First-principles data

[r2SCAN+rVV10] Ag2HgSCl2 (space group Cmc21): E_f = -0.5 eV/atom
[r²SCAN] K2ScTlI6 (space group R3): lowest zone-center optical phonon frequency (negative if imaginary) = 29.78 1/cm, relative permittivity ε_r (electronic contribution, averaged over directions) = 3.809, directionally averaged long-wavelength refractive index = 1.952
[r2SCAN with HSE06's shift] melt-quenched amorphous GaSe (atomic ratio Ga:Se = 9:91): refractive index n at λ = 1550 nm = 2.642
[r²SCAN] Sc2MgPd4Ga (space group R-3m): unscreened plasma energy of the conduction electrons = 5.60 eV, lowest plasmon energy ħω_pl = 12.13 eV, −ε_1/ε_2 at 633 nm = 0.51, solar-weighted absorptance of an optically thick sample = 36 %, fraction of daylight transmitted by a 10-nm-thick film = 50 %, width of the hyperbolic frequency range = 0.00 eV
[r²SCAN] Nb4O5 (space group P42/nmc), (201) surface, ending in 2 O over O, 2 O and Nb, from the bulk band edges: surface ionization potential = 4.1 eV
[PBEsol] KNa2BiBr6 (space group R3), +0.8% biaxial strain in the (0001) plane: lowest zone-center optical phonon frequency (negative if imaginary) = 40.82 1/cm
[r²SCAN] BaAlGeH (space group P3m1): 298 K rms displacement ⟨u_c²⟩^(1/2) of barium atoms = 0.100 Å, root-mean-square displacement of barium perpendicular to the c axis at 298 K = 0.090 Å, 298 K rms displacement ⟨u_c²⟩^(1/2) of aluminum atoms = 0.093 Å, root-mean-square displacement of aluminum perpendicular to the c axis at 298 K = 0.087 Å, 298 K rms displacement ⟨u_c²⟩^(1/2) of germanium atoms = 0.114 Å, root-mean-square displacement of germanium perpendicular to the c axis at 298 K = 0.081 Å
[r2SCAN with HSE06 band edges] minrecordite CaZn(CO3)2, substitutional Al on the Zn site (Al_Zn) (remark: further charges may be stable): zero-phonon line for hole capture in charge state 0 = 4.37 eV, d_FC (hole capture, initial charge state 0) = 2.38 eV, mean phonon energy E_ph for capture of a hole by the 0 charge state = 93 meV, lower limit on the Huang–Rhys factor for hole capture by a center of charge 0 = 25.5, classical NMP hole-capture barrier (initial charge state 0) = 0.41 eV, luminescence band maximum for radiative capture of a hole by the defect with charge 0 = 1.99 eV
[r2SCAN+rVV10] NbP (001) (I4_1md) on Nb5Te4 (100) (I4/m), coincidence cell 2: d_min (film–substrate) = 2.66 Å
[r2SCAN+rVV10] C18H18O4S2 (space group C2): volume per atom = 10 Å³/atom [lab value: volume 10.40 Å³/atom (296 K, diffraction)]
[r²SCAN] ordered Rb0.5Li0.5TbS2 (space group Cmcm): c-axis hole mass m_h,c = 0.73 m₀, hole mass along the a-axis = 2.0 m₀, b-axis hole effective mass = 4.0 m₀
[r²SCAN] ordered Ta0.5Nb0.5Mo2 (space group P-3m1): lowest zone-center optical phonon frequency (negative if imaginary) = 160.7 1/cm